First-principles data

Y7Sr in Fm-3m
functional: DFT-r2SCAN
formation energy per atom: 0.15 eV atom⁻¹

Ga2Zn2MgLa in P-3m1
functional: DFT-r2SCAN
shear modulus of elasticity: 45.9 GPa
modulus of elasticity: 113 GPa
Poisson's ratio ν: 0.23
ρ: 6.03 g/cm3
bulk modulus: 69.3 GPa
universal anisotropy: 0.35

CoFe3La2Si4 in P-4m2
functional: DFT-r2SCAN
Co–Si nearest-neighbor distance: 2.33 Å
Fe–Si nearest-neighbor distance: 2.33 Å
La–Si nearest-neighbor distance: 3.18 Å

NdS2(100) deposited on MoSe2(0001)
functional: r2SCAN+rVV10
interfacial work of separation: 0.317 J/m^2
shortest film–substrate distance: 3.56 Å
interfacial dipole: 0.00571 eV

Bi8Ba8AtCl39 in P2
functional: HSEsol
formation energy per atom: -1.71 eV atom⁻¹

Al2PtFe in P4/mmm
functional: DFT-r2SCAN
lowest zone-centre optic mode frequency (negative when imaginary): 138.8 cm^-1

cubic titanium(IV) sulfide, -2.4% [001] uniaxial strain, lateral dimensions fixed
functional: r2SCAN-L
calculated band gap: 0.00 eV
expt.: unstrained TiS2 (CdI2 type, P-3m1): band gap = 0.3 eV (single crystal)

EuAuAs in P63/mmc
functional: SOGGA11
magnetic moment: 2.33 μB/atom
expt.: saturation moment per atom = 2.253 μB (in a saturating field, along c, 2 K, vibrating sample magnetometry)

VO(PO4) in P4/n, holes
functional: HSE06 + SOC
remark: The holes are so heavy that they may hop rather than move in bands, which the calculation assumes
thermoelectric power (TEP) at 600 K with doping of 1e+18 per cubic centimetre: 889 μV/K
thermoelectric power (TEP) at 600 K with doping of 1e+19 per cubic centimetre: 691 μV/K
thermoelectric power (TEP) at 600 K with doping of 1e+20 per cubic centimetre: 492 μV/K
thermoelectric power (TEP) at 600 K with doping of 1e+21 per cubic centimetre: 293 μV/K

Tm6TeO12 in R-3
functional: r2SCAN shifted to the HSE06 gap
n∞: 1.91
ε∞: 3.63
index of refraction at 589 nm: 1.93
birefringence in the long-wavelength limit: 0.024
birefringence (λ = 589 nm): 0.025
νd: 49

NH4BPO4F in P2_13, neutral V_O center, 12b lattice site, (x, y, z) = (0.05, 0.79, 0.86), O-rich chemical potential limit
functional: DFT-r2SCAN
unrelaxed formation energy E_f: 6.03 eV
change in net magnetisation: 0.0 μ_B

Al2FeNb in P4/mmm
functional: DFT-r2SCAN
lightness in the CIE L*a*b* color space: 75
a*: 4
b* coordinate in CIELAB colour space: -1
CIE 1976 a,b chroma: 4

FeMnGe2 in P4/mmm, P4/mmm ordering, 33% unlike pairs
functional: PET-OMat-S (machine-learned potential)
cell volume per atom: 12.3 A^3/atom

orthorhombic cesium lead trichloride in Pnma, Al_Pb center, 25% Al substitution
functional: DFT-HSE06
remark: doubtful: the k-mesh, or the interpolation on it, may be too coarse
calculated largest eigenvalue gap in the neighborhood of the Fermi level: 2.548 eV
net spin magnetisation per cell: 0.000 μ_B
maximum local spin moment: 0.000 μ_B

Rb2TiI6O18 in R-3
functional: DFT-HSE06
ε∞: 3.80
RI: 1.95
linear birefringence: 0.015
sub-bandgap reflectance: 0.104
electronic part of the polarisability (αel): 50.2 Å³ per formula unit

In2Hf6S in Fm-3m
functional: DFT-r2SCAN
occupation n_5d per Hf atom: 3.1
Hf 5d-band center vs. VBM (occupied states): -1.81 eV
occupation n_5s per In atom: 1.1
In 5s-band center vs. VBM (occupied states): -6.16 eV
occupation n_5p per In atom: 2.5
In 5p-band center vs. VBM (occupied states): -2.41 eV